Simulation summary

Compound  Symmetry  System  Theory  Remark  Result  experimental value
PtCo₂SiGe  Amm2, no. 38  -  PBEsol+DMFT  -  theoretical E_g 0.00 eV  -
barium titanium oxide (Ba₂Ti₃O₈)  C2/m, no. 12  (311̄)-oriented surface, outermost layer O, subsurface O and Ti, from the bulk band edges  HSE06 hybrid DFT  -  surface ionization energy 6.61 eV  -
Ba-Rh-Pt-Ga compound Ba₂RhPt₃Ga₄  P4̄m2, no. 115  -  r2SCAN meta-GGA  -  avg. Bader charge (Ba) 1.29 e; avg. Bader charge (Rh) -0.61 e; avg. Bader charge (Pt) -1.23 e; avg. Bader charge (Ga) 0.43 e  -
TiTe₂ (titanium(IV) telluride)  P6₃/mmc, no. 194  -  vdW-DF3-opt1  -  theoretical E_g 0.00 eV  TiTe2 (P-3m1): band gap = 0 eV (metallic, no gap)
Ta-W compound TaW₃  Fm3̄m, no. 225  -  the Boltzmann equation for a metal (on r2SCAN's electron-phonon coupling, with PBEsol's spin-orbit correction)  -  electronic mean free path ℓ at T = 300 K from r²SCAN, with any spin–orbit coupling correction included 23.2 nm; phonon-limited electrical resistivity at 300 K (r2SCAN, including any spin-orbit correction) 5.05 μΩ·cm; electrical resistivity of a square nanowire 8 nm wide at 300 K (r2SCAN, with any SOC correction) 21.3 μΩ·cm; r2SCAN Drude scattering time τ of electrons at 300 K, including any SOC correction 22.2 fs; resistivity anisotropy ρ_max/ρ_min (r2SCAN, with any spin-orbit correction) 1.00; ρ_ph(300 K) along the best-conducting direction (r2SCAN, SOC-corrected where applicable) 5.05 μΩ·cm  -
thallium bismuth sulfide (TlBiS₄)  Pcca, no. 54  temperature: 900, bands: hse06, doping: 19  Boltzmann transport in two models of scattering (r2SCAN's bands fitted to HSE06's, with spin-orbit coupling)  -  two-signed Seebeck coefficient at 900 K -14 μV K⁻¹  -
elpasolite N₂H₈NaCrF₆  -  -  r2SCAN+U  -  E_hull 0.0 meV atom⁻¹; density 2.46 g cm⁻³  -
orthorhombic NdCoO3  Pnma  -  HSE06 hybrid DFT  4f levels left out  theoretical minimum direct energy gap 2.90 eV  -
Ba-Mg compound BaMg  Imma, no. 74  -  r2SCAN meta-GGA  -  mean Ba Bader volume 37.8 Å^3; mean Mg Bader volume 44.3 Å^3  -
cesium americium iodide (CsAmI₆)  R3̄m, no. 166  -  r2SCAN+rVV10  -  density of states at the Fermi level with spin-orbit coupling 0.67 per eV per atom  -
Zr2Rh5Ir  Pbam  -  r2SCAN meta-GGA  -  bulk elastic modulus 240 GPa  -
Si(001)–TiN interface  -  -  r2SCAN meta-GGA  -  energy per unit interface area 2.17 J m⁻²  -